Calculated properties

According to HSE06, Ba2La2AgAuSe2Te4 (space group Amm2, No. 38) (on the lattice of Ba2Y2AgAuSe2Te4) has a calculated lowest direct bandgap of 1.676 eV. According to DD-r2SCANH, Li4Se3S (space group P3m1) (+5.4% shear strain between [0001] and [11-20]) has a calculated lowest direct bandgap of 1.772 eV. According to r2SCAN+D3(BJ), Sn4ZrS4Se6 (space group P3m1, No. 156) has a calculated lowest direct bandgap of 1.335 eV. At the HSE06 level, strontium oxide (SrO) (space group P6_3/mmc, No. 194) shows a calculated lowest direct bandgap of 4.551 eV. In the lab, SrO (NaCl structure, Fm-3m) shows a smallest direct gap of 5.79 eV (2 K, at X). At the CAM-B3LYP level, FrKF2 (space group R-3m, No. 166) (-2.4% biaxial strain in the (0001) plane) shows a calculated lowest direct bandgap of 10.27 eV. According to PBEsol0, O1-nickel dioxide (+0.8% uniaxial strain along [1-100]) has a calculated lowest direct bandgap of 3.594 eV. At the HSE06 level, cubic perovskite barium stannate shows a calculated lowest direct bandgap of 3.026 eV. In the lab, BaSnO3 (Pm-3m) shows a smallest direct gap of 3.57 eV (cubic perovskite, single crystal, 300 K, STEM-EELS). According to r2SCAN+D4+SOC, ordered AlP0.625Sb0.375 (space group Pm, No. 6) has a calculated lowest direct bandgap of 0.736 eV. According to HSE06, a Tl2Pb2Se3(110) slab (space group C2/m, No. 12) (12.4 Å film) has a calculated lowest direct bandgap of 1.774 eV. According to optB86b-vdW, an ordered In0.2Al0.8P0.4As0.6(100) slab (space group Imm2, No. 44) (6.0 Å film) (remark: doubtful: the gap is so narrow that the bands may be crossed or inverted) has a calculated lowest direct bandgap of 0.600 eV. According to mTASK, Al3As2Sb (space group I-4m2, No. 119) (+2.25% biaxial strain in the (110) plane, other dimensions held) has a calculated lowest direct bandgap of 2.521 eV. According to LDA, GeSi5 (space group P-3m1, No. 164) has a calculated lowest direct bandgap of 1.171 eV. At the HSE06 level, Hg4ZnS4Se (space group R3m) (on the lattice of Cd4ZnS4Se) shows a calculated lowest direct bandgap of 0.706 eV. According to r²SCAN, PbSi4C5 (space group Imm2, No. 44) has a calculated lowest direct bandgap of 1.086 eV. At the HSE06 level, SrB2S4 (space group R-3, No. 148) (+3% biaxial strain in the (0001) plane) shows a calculated lowest direct bandgap of 4.032 eV, a harmonic average of the effective mass of holes over crystal directions of 1.790 m_e, an E_strained − E_unstrained of 11.26 meV per atom and a half-trace of the in-plane stress tensor (compression negative) of 2.489 GPa. At the GW (G0W0@PBE) level, K2PtS2 (space group Cmc2_1, No. 36) (at 4 GPa) shows a calculated lowest direct bandgap of 3.140 eV. At the GGA-PBEsol level, ordered In0.375Ga0.125Al0.5Sb0.125As0.875 (space group Pm, No. 6) (+2.4% biaxial strain in the (100) plane) (remark: doubtful: the gap is so narrow that the bands may be crossed or inverted) shows a calculated lowest direct bandgap of 0.056 eV. According to HISS, SnPbTe2 (space group R-3m) has a calculated lowest direct bandgap of 0.812 eV. According to TASK, molybdenum dinitride (MoN2) (space group P-6m2, No. 187) (+2.25% biaxial strain in the (0001) plane) has a calculated lowest direct bandgap of 0.951 eV. According to HSE06, Ga2ScAl3N4P2 (space group Cm) (+2% biaxial strain in the (001) plane) has a calculated lowest direct bandgap of 0.819 eV, an E_strained − E_unstrained of 8.116 meV per atom and a half-trace of the in-plane stress tensor (compression negative) of 4.313 GPa. At the HSE12 level, cadmium selenide (CdSe) (space group Fm-3m, No. 225) (+2% biaxial strain in the (001) plane, other dimensions held) (remark: doubtful) shows a calculated lowest direct bandgap of 1.816 eV. Experimentally, unstrained CdSe (P63mc) has a band gap of 1.7 eV (bulk). According to M08-HX, NaBaLaBr6 (space group P3) has a calculated lowest direct bandgap of 7.215 eV. According to HSE06, a ScAgSnS3(010) slab (space group Cmcm, No. 63) (6.8 Å film) has a calculated lowest direct bandgap of 2.574 eV. At the HSE06 level, the (110) face of niobium nitride (NbN) (space group I4_1md, No. 109) (5.1 Å film) shows a calculated lowest direct bandgap of 0.650 eV. According to HSE12s, the (010) surface of Sc2TiO5 (space group Cmcm) (10.2 Å film) has a calculated lowest direct bandgap of 5.279 eV. At the WC level, magnesium telluride (MgTe) (space group P4_2/mnm, No. 136) shows a calculated lowest direct bandgap of 2.203 eV. Measurements on MgTe (F-43m) find a band gap of 3.6 eV. According to HSE06+D3, Mg2CdI6 (space group C2/m, No. 12) (at 4 GPa) has a calculated lowest direct bandgap of 3.300 eV and a harmonic average of the effective mass of holes over crystal directions of 0.753 m_e. According to DD-r2SCANH, TlGeSbBr6 (space group P312, No. 149) has a calculated lowest direct bandgap of 3.322 eV. According to MS0, C6H10Cl4N4Pt (space group P-1) (at 2 GPa) has a calculated lowest direct bandgap of 2.837 eV. According to HSEsol, Ca2SbI (space group R-3m, No. 166) has a calculated lowest direct bandgap of 2.113 eV. At the GGA-PBEsol level, ordered Ge0.125Si0.875 (space group R3m, No. 160) shows a calculated lowest direct bandgap of 1.261 eV. At the HSE06+D3 level, C28F14S2 (space group P-1, No. 2) shows a calculated lowest direct bandgap of 2.290 eV.